DFT results

crystal; symmetry; case; functional; result; experiment
Ce₂MnScS₆; R3; -; r2SCAN; volume 23.5 Å³ per atom; -
2H-GeI₂; -; -; HSE06; volume 39.8 Å³ per atom; GeI2 (P-6m2): volume 32.94 Å³/atom (diffraction)
Sr₄Ta₂O₉; P6₃/m; H interstitial (Hᵢ); r2SCAN with HSE06 band edges; "transition level above valence band (+1/-1) 3.79 eV; transition level below conduction band (+1/-1) 2.10 eV"; -
PtRh₃Te₈; C2/m; -; r2SCAN+rVV10; "unscreened plasma energy of free electrons 4.61 eV; least unscreened plasma energy over polarisations 3.79 eV; lowest plasmon 18.98 eV; plasmonic quality −ε1/ε2 at 633 nm 0.02; sunlight absorbed by an opaque piece 41 %; daylight through a 10 nm film 21 %"; -
ordered Hf₀.₇₅Zr₀.₂₅O₂; Amm2; under biaxial strain of +3% in the (001) plane; evGW0@r2SCAN; calculated smallest direct gap 5.790 eV; -
HfTi₂As; Cmcm; -; r2SCAN; "elastic constant (C44) 77.2 GPa; elastic constant (C55) 94.9 GPa; elastic constant (C66) 85.3 GPa"; -
SrZnOS; P6₃mc; -; r2SCAN; "rms displacement at 298 K (S, c) 0.101 Å; rms displacement at 298 K (S, perpendicular to c) 0.087 Å"; -
BaYCuNiO₅; P4mm; -; r2SCAN; energy of formation -2.23 eV per atom; -
Sc₃Fe₇Co₂; R3̄m; -; r2SCAN + spin-orbit coupling; "orbital moments (spins along c, Co) 0.079 μB; orbital moments (spins along a, Co) 0.061 μB"; -
Li₄RhIrGa₂; P4̄m2; -; r2SCAN; "interband ε2 (0.5 eV) 46; interband ε2 (0.75 eV) 47; interband ε2 (1 eV) 32; interband ε2 (1.25 eV) 20; interband ε2 (1.5 eV) 16; interband ε2 (2 eV) 15"; -
Ag₂TeO₄; Fddd; -; r2SCAN; "electrons per atom (filled shells, Ag 4d) 9.9; band centre from the Fermi level (filled shells, Ag 4d) -1.78 eV; electrons per atom (filled shells, Te 5s) 0.7; band centre from the Fermi level (filled shells, Te 5s) -9.99 eV; electrons per atom (filled shells, Te 5p) 1.4; band centre from the Fermi level (filled shells, Te 5p) -5.88 eV"; -
Li7MgSi8O7N9; P1; -; HSE06; calculated least direct gap 5.68 eV; -